First-principles data

r²SCAN gives strontium diazenide (SrN₂) [#15] a V/N of 15.4 Å^3/atom.
r²SCAN+rVV10 predicts that cesium bromodiiodide (CsI₂Br) [#62] (T = 300 K) has a lattice thermal conductivity (κ_l) along [100] of 0.35 W/mK, a lattice contribution to the b-axis thermal conductivity of 0.32 W/mK and a lattice part of the thermal conductivity along c of 0.33 W/mK.
r²SCAN gives CrRh₄CuAl₂ [#123] a Cr 3d PDOS at E_F (states/eV/Cr atom) of 0.53, a Rh 4d PDOS at E_F (states/eV/Rh atom) of 0.44, a Cu 3d PDOS at E_F (states/eV/Cu atom) of 0.23 and an Al 3p PDOS at E_F (states/eV/Al atom) of 0.070.
r²SCAN predicts that HfMn2Pt8 [C2/m] has a ħω_p of 2.28 eV, a root mean square (RMS) electron velocity on the Fermi surface of 2.28 ×10⁵ m/s, a bulk resistivity × electron mean free path of 24.6 ×10⁻¹⁶ Ω m², a minimum plasma energy ħω_p of 2.13 eV, a maximum plasma energy ħω_p of 2.48 eV and a ρλ along the most favorable axis of 21.3 ×10⁻¹⁶ Ω m².
r²SCAN+rVV10 gives Mo3VSe4Te4 [P1] an a of 3.427 Å, a lattice parameter b of 5.962 Å and a cell parameter along the c axis of 13.94 Å.
optB86b-vdW predicts that Ni2AuCu [P4mm] has a DOS near E_F (about ±0.2 eV) of 1.161 states/eV per atom, an average electron speed at the Fermi level of 2.145 10⁵ m/s, a spin polarisation of the electronic states near the Fermi level of -58.64 % and a largest on-site spin moment of 0.437 μ_B.
r²SCAN gives Fe₃Co₃Si₂ [#160] a C11 of 432 GPa, a C12 of 159 GPa, a C13 of 134 GPa, a C33 of 455 GPa, a C44 of 112 GPa and a C14 of -35.1 GPa.
r²SCAN predicts that Pt substituting for Ni at the NiSi(010)/Si(001) interface (sheet concentration of 1.69×10¹⁴ atoms/cm²) (remark: an idealized interface; this method failed its lab check) has a Schottky barrier height for electrons, φ_Bn of 0.49 eV and a p-type SBH of 0.29 eV.
r²SCAN+rVV10 gives CsEr6CI12 [R-3] (at 600 K) a median phonon MFP for thermal transport of 10 nm, a median group speed of heat-conducting phonon modes of 1.4 km s⁻¹ and a median phonon lifetime (heat-carrying modes) of 6.8 ps.
r²SCAN with spin–orbit coupling gives silver periodate (AgIO₄) [#88] (remark: The undoped crystal's own electrons and holes change the coefficient by 10 μV/K or more up to 10¹⁸ per cm³ at 300 K, up to 10²⁰ at 600 K and up to 10²¹ at 900 K, and the second set's often at heavier doping and lower temperature too. Those values, of which some even have their sign reversed, hang on the gap, and on giving electrons and holes the same relaxation time. r2SCAN usually makes a gap too narrow. HSE06 gives these bands a gap of 1.62 eV; The holes are so heavy that they may hop rather than move in bands, which the calculation assumes) an intrinsic thermopower at 300 K of -552 μV/K, an intrinsic thermopower at 600 K of -295 μV/K and an intrinsic thermopower at 900 K of -215 μV/K.
r²SCAN predicts that Hf₇P₄ [#12] has a shear modulus of 78.5 GPa, a Young's modulus E of 202 GPa, a ν of 0.29, a density of 11.6 g/cm^3, a bulk modulus of 156 GPa and a universal anisotropy index (5G_V/G_R + K_V/K_R − 6) of 0.98.
HSE06 gives ZrAuCuZn [F-43m] a DOS near E_F (about ±0.2 eV) of 0.263 states/eV per atom, an average electron speed at the Fermi level of 6.352 10⁵ m/s, a Voigt–Reuss–Hill shear modulus of 33.69 GPa, an E_VRH of 93.24 GPa, an elastic stiffness coefficient c11 of 155.7 GPa and an elastic stiffness coefficient c12 of 122.7 GPa.
r²SCAN predicts that the (201̄) surface of PdAl₂F₈ [#12] has a CO bond distance in the adsorbed state of 1.127 Å.
When SrSO4 (Pnma) is measured, the formation enthalpy is -1453.1 kJ/mol, or -2.5101 eV/atom (298 K). LDA gives barite-type strontium sulfate an E_f of -2.59 eV per atom.
r²SCAN+U predicts that Rb₅NiO₄ [#61] (remark: the magnetic order is undecided) has a largest site-resolved magnetic moment of 1.86 μ_B, a saturation magnetic polarisation J_s of 0.00 T and a magnetic energy difference ΔE = E_other − E_FM (lowest-energy other order) of -2 meV per magnetic atom.
r²SCAN+rVV10 gives Ga₂Se₂S [#109] a Ga–S nearest-neighbor distance of 2.23 Å and a Ga–Se nearest-neighbor distance of 2.41 Å.
PBEsol gives V4MoIr5 [P4/mmm] an E_f of -0.47 eV per atom.
In the lab, WO3 (P21/c) shows a volume of 13.22 Å³/atom (diffraction). r²SCAN predicts that tungsten trioxide (WO₃) [#227] has a V/N of 16.8 Å^3/atom.
PBEsol predicts that RaPdBr₆ [#166] (remark: without LO-TO splitting) has a maximum zone-center phonon frequency (no LO-TO splitting) of 236 cm-1.
r²SCAN predicts that Sc3GaAl [Cmcm] has a ħω_p of 3.06 eV, a root mean square (RMS) electron velocity on the Fermi surface of 3.94 ×10⁵ m/s, a bulk resistivity × electron mean free path of 22.5 ×10⁻¹⁶ Ω m², a minimum plasma energy ħω_p of 2.50 eV, a maximum plasma energy ħω_p of 3.32 eV and a ρλ along the most favorable axis of 20.0 ×10⁻¹⁶ Ω m².
r²SCAN gives Ba₂Y₂O₅ [#12] (uniaxial [100] strain of -4.5%, laterally clamped) a strain energy E_s of 18.98 meV per atom and a tension-positive uniaxial stress of -8.028 GPa.
optB88-vdW predicts that PtSeTe [#164] (under uniaxial strain of -2.25% in the [11̄00] direction) has a lowest zone-centre optic mode frequency (negative when imaginary) of 33.81 cm-1.
HSE06 gives Hf on Y's site next to a vacancy of O in cubic Y2O3 [Ia-3] a pair binding energy for Hf_Y⁺ + V_O²⁺ -> (Hf_Y-V_O)³⁺ (isolated defects minus complex) of -0.45 eV, a pair binding energy for Hf_Y⁺ + V_O⁺ -> (Hf_Y-V_O)²⁺ (isolated defects minus complex) of -0.29 eV, a pair binding energy for Hf_Y⁺ + V_O⁰ -> (Hf_Y-V_O)⁺ (isolated defects minus complex) of 0.11 eV, a pair binding energy for Hf_Y⁰ + V_O⁰ -> (Hf_Y-V_O)⁰ (isolated defects minus complex) of 0.24 eV, a pair binding energy for Hf_Y⁰ + V_O⁻ -> (Hf_Y-V_O)⁻ (isolated defects minus complex) of 0.29 eV and a pair binding energy for Hf_Y⁻ + V_O⁻ -> (Hf_Y-V_O)²⁻ (isolated defects minus complex) of 0.19 eV.
r²SCAN+rVV10 shifted to the HSE06 gap gives Ba₂ZnAs₂ [#72] a calculated onset energy in excess of the band gap E_g of 0.23 eV, an absorption threshold for vertical transitions at α = 10 μm⁻¹ of 2.18 eV, a direct-transition absorption coefficient α(589 nm) of 8.1 per μm and a limiting efficiency of a 0.5-micrometre-thick solar cell based on the direct absorption spectrum of 26.4 %.